In
Ionization potential: 5.79 eV

Sm
Ionization potential: 5.64 eV

Yb
Ionization potential: 6.25 eV

He
Ionization potential: 24.59 eV

As
Ionization potential: 9.79 eV

Zr
Ionization potential: 6.63 eV

Sc
Ionization potential: 6.56 eV

Gd
Ionization potential: 6.15 eV

Be
Ionization potential: 9.32 eV

Tl
Ionization potential: 6.11 eV